HSE predicts that Mg4La4BiP3O2 (space group Amm2) has a calculated electronic band gap of 0.00 eV. PET-OMat-S (machine-learned potential) predicts that SrMgPdGe2 (space group I-4m2) (remark: without LO-TO splitting) has a highest Γ-point phonon frequency of 267 1/cm. r²SCAN predicts that Li3Pd (space group Fm-3m) has a reflectance (λ = 450 nm) of 55 %, a reflectance (λ = 550 nm) of 65 %, a reflectance (λ = 633 nm) of 71 % and a reflectance (λ = 650 nm) of 72 %. HSE gives Pt8Zr (space group I4/mmm) an enthalpy of formation of -0.61 eV/atom. r²SCAN predicts that Mo3P2V (space group Immm) has a modulus of rigidity of 125 GPa, a Young's modulus E of 321 GPa, a Poisson ratio of 0.28, a crystallographic density D_x of 8.09 g/cm^3, a bulk modulus (K) of 244 GPa and a universal anisotropy index A^U of 0.32. r²SCAN shifted to the HSE06 gap predicts that Ba2NbVS6 (space group C2/m) has a long-wavelength refractive index of 3.22, an ion-clamped dielectric constant of 10.4, a n(589 nm) of 3.64, a birefringence Δn at long wavelengths of 0.274, an optical anisotropy Δn (589 nm) of 0.318 and a lowest photon energy with direct absorption coefficient α_dir ≥ 1 μm⁻¹ of 1.33 eV. r²SCAN gives Au9Ca2Ga3 (space group C222) a reflectance (λ = 450 nm) of 61 %, a reflectance (λ = 550 nm) of 69 %, a reflectance (λ = 633 nm) of 72 % and a reflectance (λ = 650 nm) of 72 %. r²SCAN gives Cu3SbSe4 (space group I-42m) a S11 + S12 at 0 K of 14.9 1/TPa, an elastic compliance constant s13 at T = 0 K of -9.75 1/TPa and an elastic compliance constant s33 at T = 0 K of 24.9 1/TPa. HSE06 with spin–orbit coupling gives holes in BaPdS2 (space group Cmcm) a S (600 K, doping 1e+18 cm⁻³) of 716 uV/K, a S (600 K, doping 1e+19 cm⁻³) of 518 uV/K, a S (600 K, doping 1e+20 cm⁻³) of 320 uV/K and a S (600 K, doping 1e+21 cm⁻³) of 126 uV/K. r²SCAN+rVV10 predicts that amorphous As39Ge24Se37 (remark: a learned potential made the glass) has a mean Born effective charge of arsenic of 0.21 e, a mean Born effective charge of germanium of 1.99 e and a mean Born effective charge of selenium of -1.52 e. r²SCAN+U gives CoCrMnO4 (space group P4122) (at T = 300 K) a lattice thermal conductivity κ_L of 32 W/m·K, a lattice thermal conductivity without isotope scattering of 33 W/m·K, a lattice thermal conductivity of a polycrystal with 100 nm grains of 14 W/m·K, a thermal diffusivity α (lattice only) of 11 mm²/s, a C_V per unit volume of 2.92 MJ/(m³ K) and a specific-heat-weighted anharmonic phonon linewidth in percent of frequency of 0.51. MACE-MPA-0 (machine-learned potential) gives Si4GePt3 (space group R3) (remark: without LO-TO splitting) a highest Γ-point phonon frequency of 318 1/cm. GGA-PBEsol gives Ba2BiHfO6 (space group C2/m) a DOS within ~0.4 eV of E_F of 0.198 states/eV per atom. r²SCAN+rVV10 gives NdZn(100) on top of CuSbS2(001) (remark: this method failed a lab check: work of separation) a work of interfacial separation of 3.25 J/m2. r²SCAN+rVV10 predicts that a neutral Ba vacancy in BaIn2As2 (space group P2/m) (site 1g at 0.5 0 0.5, Ba-rich) has a formation energy of 3.95 eV. r²SCAN predicts that Mo2Nb3Pd (space group P4/mmm) has a modulus of rigidity of 59.4 GPa, a Young's modulus E of 163 GPa, a Poisson ratio of 0.37, a crystallographic density D_x of 9.55 g/cm^3, a bulk modulus (K) of 209 GPa and a universal anisotropy index A^U of 0.86. HSE06+D3 gives ZnBeS2 (space group R3m) an ε(0) of 7.6. r²SCAN+rVV10 predicts that ordered SrTe0.25Se0.75 (space group P2/c) (at T = 300 K) has a 50% thermal conductivity accumulation frequency of 53 1/cm and a 90% thermal conductivity accumulation frequency of 99 1/cm. r²SCAN predicts that RuSc2Zn (space group Fm-3m) has a nearest-neighbour Sc–Ru distance of 2.82 Å and a nearest-neighbour Sc–Zn distance of 2.82 Å. Experimentally, Ag6O7Si2 (P2/c) has a volume of 13.57 Å³/atom (diffraction). r²SCAN predicts that Ag6O7Si2 (space group P2/c) has an average volume per atom of 13.4 Å3/atom. ensemble Monte Carlo (on r²SCAN's valleys corrected by HSE06) predicts that Be4Si3S10 (space group C222) (bands: hse06, direction: fastest, kelvin: 300, field: 20, length: 50) has a Monte Carlo electron mobility along the field of 390 cm2/V·s. In experiments on Ni3Ta (Pmmn), a = 4.25, b = 5.114, c = 4.542 Å (diffraction, on the paper's own axes). r²SCAN predicts that D0a Ni3Ta (+2% uniaxial deformation along [100]) has a lattice parameter a of 4.296 Å, a lattice parameter b of 5.045 Å, a c lattice constant of 4.478 Å, a crystallographic density D_x of 12.22 g/cm^3, an average nearest-neighbor distance of 2.495 Å and a shortest bond length from Ni to its first coordination sphere of 2.485 Å. r²SCAN+rVV10 predicts that HfInTe2 (space group P-3m1) has a real permittivity ε′ at 633 nm of -0.74 and an imaginary part of the dielectric function at 633 nm of 8.3. r²SCAN with HSE06 band edges predicts that the point defect N_O in Bi2O5Sr2 (space group P21/m) (2e Wyckoff site, (x, y, z) = (0.52, 0.25, 0.75)) has a number of unpaired electrons (q = +3) of 2, a number of unpaired electrons (q = +2) of 1, a number of unpaired electrons (q = +1) of 0.00, a number of unpaired electrons (q = 0) of 1 and a number of unpaired electrons (q = -1) of 0.00.